1. BiCrSnO6 in #102: r²SCAN with spin–orbit coupling MAE density -0.084 MJ/m³, magnetocrystalline anisotropy (MCA) -0.056 meV per magnetic atom
2. ScPd4Sn in C2/m: r²SCAN volume-normalised absorption cross-section of a small spherical particle in water over 400–700 nm 17 μm²/μm³, volume-normalised absorption cross-section of a small spherical particle in water over 700–1350 nm 5.3 μm²/μm³
3. Fe2MoO4 (molybdenum ferrite) in #12, at a temperature of 600 K: r²SCAN+U Λ_median of heat-carrying phonons 39 nm, median group velocity of heat-carrying phonons 3.1 km s⁻¹, median τ of heat-carrying phonons 9.7 ps
4. Cd3NpO6 in #148: r²SCAN formation energy from the elements -1.99 eV/atom
5. Sc2CF2 in #166: vdW-DF2 wavenumber of the lowest-lying optical phonon at the Brillouin zone centre (negative if imaginary) 155.6 cm^-1
6. MgF2(100) deposited on rhombohedral CuAlO2(11-20): r²SCAN+rVV10 with HSE06 band edges valence band offset (MgF2 relative to CuAlO2) -5.07 eV, conduction band offset (MgF2 relative to CuAlO2) 1.07 eV
7. ScMn2Pd5 in I4/mmm: r²SCAN G 63.9 GPa, Young's modulus 168 GPa, Poisson's coefficient ν 0.31, mass per unit volume 9.34 g/cm³, bulk modulus −V(∂P/∂V) 149 GPa, Ranganathan–Ostoja-Starzewski anisotropy index 0.80
8. full-Heusler Fe2NbAl in Fm-3m, at 300 K: r²SCAN phonon frequency at 50% of cumulative κ_lat (grain size 100 nm) 170 cm^-1, phonon frequency at 90% of cumulative κ_lat (grain size 100 nm) 283 cm^-1
9. TiTa5C4 in #12: r²SCAN calculated E_g 0.00 eV
10. NbV5(PO4)6 in P1: r²SCAN+U shifted to the HSE06 gap calculated E_onset − E_g 0.21 eV, direct absorption onset at α = 10 μm⁻¹ 2.62 eV, direct contribution to the absorption coefficient at 589 nm 1.7 per μm, ideal PCE at 0.5 μm absorber thickness (direct transitions only) 15.7 %
11. beta-K2SO4-type thallium selenate: revTPSS (remark: it relaxed far from the starting structure) formation energy from the elements -0.77 eV/atom; vs lab value: formation enthalpy = -151 kcal/mol (298 K)
12. Nb2S in #129, uniaxial strain ∥ [110]: +1%: PBEsol+DMFT largest lasting magnetic moment of any d shell in the paramagnetic regime 0.124 μB, largest instantaneous d-electron local moment 1.710 μB, quasiparticle mass renormalization 1.109
13. Hf2Ni5Ir in #55: r²SCAN occupation n_5d per Hf atom 3.2, occupied Hf 5d band centre relative to E_F -3.20 eV, occupation n_3d per Ni atom 8.8, occupied Ni 3d band centre relative to E_F -1.88 eV, occupation n_5d per Ir atom 8.1, occupied Ir 5d band centre relative to E_F -3.15 eV
14. NbV4Fe5 in #123: r²SCAN with spin–orbit coupling m_L(Nb) with spins along the a direction -0.006 μB
15. UBiTe in #129, +2% equibiaxial strain in (001): r²SCAN net magnetization 0.93 Bohr magnetons per atom; vs lab value: unstrained UBiTe (P4/nmm): saturation moment per atom = 0.7333 μB (single crystal, along c, 2 K, VSM magnetisation against field)
16. LiCeSi2 in #62: r²SCAN d ln M/d ln V 0.78, bulk modulus −V(∂P/∂V) 57.2 GPa
17. ZrRh2Cu in #225: r²SCAN imaginary dielectric function ε_2 (interband only) at 0.5 eV 36, imaginary dielectric function ε_2 (interband only) at 0.75 eV 63, imaginary dielectric function ε_2 (interband only) at 1 eV 42, imaginary dielectric function ε_2 (interband only) at 1.25 eV 40, imaginary dielectric function ε_2 (interband only) at 1.5 eV 36, imaginary dielectric function ε_2 (interband only) at 2 eV 17
18. KSmP4O12 in #15: r²SCAN (remark: 4f levels left out) energy above the hull (EAH) 0.0 meV/atom, mass per unit volume 3.48 g/cm³
19. MgTlBiCl6 in P312, -2.4% biaxial strain in the (11-20) plane: r²SCAN wavenumber of the lowest-lying optical phonon at the Brillouin zone centre (negative if imaginary) 19.21 cm^-1, mean high-frequency relative permittivity 3.342, long-wavelength refractive index n_∞ averaged over polarisation directions 1.828
20. ZrTi3O2S2 in P3m1: PBEsol (remark: without LO-TO splitting) highest Γ-point phonon frequency 458 cm^-1
21. NaTl3Pa2S6 in C2/m: HSE06 max abs(m) in Pa atomic spheres 0.88 μB
22. Ti6MnGe2 in P-62m: r²SCAN unscreened Drude plasma frequency ħω_p 2.87 eV, lowest of the three principal unscreened plasma energies 1.90 eV, lowest-energy plasmon 17.74 eV, negative of the ratio of the real to the imaginary part of the permittivity at 633 nm 0.01, solar absorptance of an opaque sample 43 %, daylight transmittance of a 10 nm film 25 %
23. AlPoBr in #14, at a temperature of 300 K: r²SCAN+rVV10 Λ_median of heat-carrying phonons 15 nm, median group velocity of heat-carrying phonons 1.3 km s⁻¹, median τ of heat-carrying phonons 11 ps
24. Sc2ZnIn in #123, [100]–[001] shear strain: +2.25%: PBEsol calculated E_g 0.00 eV
25. TbTiGe in P4/nmm: r²SCAN imaginary dielectric function ε_2 (interband only) at 3 eV 12, imaginary dielectric function ε_2 (interband only) at 5 eV 8.4
26. MnSc2HfS6 in #146, at a temperature of 600 K: r²SCAN lattice thermal conductivity along the a axis 1.4 W/(m K), lattice thermal conductivity along [010] 1.4 W/(m K), lattice thermal conductivity along the c axis 1.6 W/(m K)
27. (110) Co2VAl surface in #225, Co2VAl-terminated, with Co2VAl beneath: r²SCAN electron work function 4.78 eV
28. Ti2Ta4Nb5 in #2: r²SCAN imaginary dielectric function ε_2 (interband only) at 0.5 eV 158, imaginary dielectric function ε_2 (interband only) at 0.75 eV 62, imaginary dielectric function ε_2 (interband only) at 1 eV 30, imaginary dielectric function ε_2 (interband only) at 1.25 eV 20, imaginary dielectric function ε_2 (interband only) at 1.5 eV 15, imaginary dielectric function ε_2 (interband only) at 2 eV 12
29. amorphous Nb2O5, Sb on Nb's site, mean over sites: HSE06 (remark: this method missed its lab check; a learned potential made the glass; only 3 of 6 sites gave a value) vertical charge transition level above the VBM, charge +1 to 0 2.53 eV, E_C − E_t, vertical transition +1 → 0 1.83 eV
30. CaLaAgSn in #216: r²SCAN plasma energy ħω_p 3.05 eV, rms Fermi velocity ⟨v_F²⟩^(1/2) 5.47 ×10⁵ m/s, product of electrical resistivity ρ and carrier mean free path λ 30.8 ×10⁻¹⁶ Ω m²
31. YInI6 in C2, sheet, 1 layer: r²SCAN+D3(BJ) cleaving energy 0.17 J/m2
32. rock-salt KBr in Fm-3m: HSE06+D3 cell volume per atom 34.1 Å³/atom; vs lab value: volume = 35.94 Å³/atom (diffraction)